composition	unit-cell volume (measured) [Å³]
CaF2 (fluorite, Fm-3m, Z = 4)	163
NaB6Cl6 (Pa-3, 104 atoms per cell, 295 K, diffraction)	1980